DFT results

| Formula | Symmetry | Case | lab value | Theory | Remark | Result |
|---|---|---|---|---|---|---|
| BaFe2Se3 | Pnma | - | ordered moment 2.8 μB (orthorhombic Pnma, powder, for Fe, neutron scattering) | r2SCAN | not the ground state | density of states within about 0.4 eV of the Fermi level 0.383 states/eV per atom; spin polarisation near the Fermi level 18.58 %; largest spin moment on one atom 2.996 μB |
| Y3Ge2F | P-4m2, tetragonal | - | - | PBE | - | density of states within about 0.4 eV of the Fermi level 0.658 states/eV per atom |
| δ-hafnium(III) nitride | - | - | - | rSCAN | - | density of states within about 0.4 eV of the Fermi level 0.285 states/eV per atom |
| W2VCrN4 | P2/m | 1 + 1 superlattice | - | PBE | - | density of states within about 0.4 eV of the Fermi level 0.539 states/eV per atom |
| FeCoNi2B4 (iron cobalt nickel boride) | Pm, monoclinic | aluminum replacing iron, site fraction 1/4 | - | r2SCAN | - | density of states within about 0.4 eV of the Fermi level 0.402 states/eV per atom |
| Si5C3Ge2 | Cm, monoclinic | - | - | PBE+D3(BJ) | - | density of states within about 0.4 eV of the Fermi level 0.173 states/eV per atom |
| Y-Sc-Cu compound YScCu2 | Fm-3m, cubic | - | - | PBEsol | - | density of states within about 0.4 eV of the Fermi level 0.779 states/eV per atom; shear modulus (Hill average) 32.96 GPa; Young's modulus (Hill average) 87.65 GPa; highest zone-centre vibration of the computed cell 201.5 cm⁻¹; energy of mixing from YCu and ScCu in the Pm-3m structure 21.65 meV/atom; Poisson's ratio (Hill average) 0.330 |
| Ta-Al compound TaAl | P4/mmm, tetragonal | - | - | PBEsol | - | density of states within about 0.4 eV of the Fermi level 0.429 states/eV per atom; Drude plasma energy (mean over directions) 5.364 eV; Drude plasma energy (in the basal plane) 4.718 eV; Drude plasma energy (along c) 6.465 eV; resistivity times mean free path, ρλ (mean over directions) 12.96 10⁻¹⁶ Ω m²; resistivity times mean free path, ρλ (in the basal plane) 15.94 10⁻¹⁶ Ω m² |
| Ge3Sb2Se6 | R3m, rhombohedral | silicon replacing antimony (site 2 of 2), doped with 25% silicon | - | rVV10 | - | density of states within about 0.4 eV of the Fermi level 0.272 states/eV per atom |
| Ag | Fm-3m | - | - | TPSS | doubtful: the k-mesh, or the interpolation on it, may be too coarse | density of states within about 0.4 eV of the Fermi level 0.303 states/eV per atom |
| HfTi2Nb3N6 (hafnium titanium niobium nitride) | C2/m, monoclinic | [001] axis strained uniaxially by +2% | - | PBEsol | - | density of states within about 0.4 eV of the Fermi level 0.426 states/eV per atom; energy relative to the unstrained cell 4.641 meV/atom; uniaxial stress, positive in tension 7.259 GPa |
| L12 PtAu3 | Pm-3m, cubic | - | - | PBEsol | doubtful | density of states within about 0.4 eV of the Fermi level 0.439 states/eV per atom |
| As3Ga3N4Sb2 | P3m1, trigonal | - | - | LDA | - | density of states within about 0.4 eV of the Fermi level 0.347 states/eV per atom |
| rock-salt scandium monoselenide | Fm-3m, cubic | - | - | PBE | - | density of states within about 0.4 eV of the Fermi level 0.624 states/eV per atom |
| AgRh | P4/mmm | - | - | LDA | - | density of states within about 0.4 eV of the Fermi level 1.357 states/eV per atom; spin polarisation near the Fermi level -7.61 %; largest spin moment on one atom 0.238 μB |
| Pb2CGe | R3m, rhombohedral | - | - | PBEsol | - | density of states within about 0.4 eV of the Fermi level 0.277 states/eV per atom |
| bcc elemental barium | - | - | - | r2SCAN | - | density of states within about 0.4 eV of the Fermi level 1.272 states/eV per atom |
| D022 TiAl3 | I4/mmm | - | shear modulus 93 GPa (tI8, polycrystal, average of single-crystal constants), Young's modulus 215 GPa, C11 217.7 GPa (tetragonal, single crystal), C12 57.7 GPa (tetragonal, single crystal), C13 45.5 GPa (tetragonal, single crystal) | PBEsol | - | density of states within about 0.4 eV of the Fermi level 0.443 states/eV per atom; shear modulus (Hill average) 92.53 GPa; Young's modulus (Hill average) 217.5 GPa; elastic constant C11 201.4 GPa; elastic constant C12 91.10 GPa; elastic constant C13 47.72 GPa |
| TiNbSiGe | Cm | neutral Ti vacancy, 32-atom cell | - | r2SCAN | - | density of states within about 0.4 eV of the Fermi level 0.465 states/eV per atom |
| Ti-Ta-Rh-Pt compound Ti2TaRh6Pt3 | Pmm2, orthorhombic | with the lattice vectors of Ti2TaCo6Pt3 | - | AM05 | - | density of states within about 0.4 eV of the Fermi level 0.449 states/eV per atom |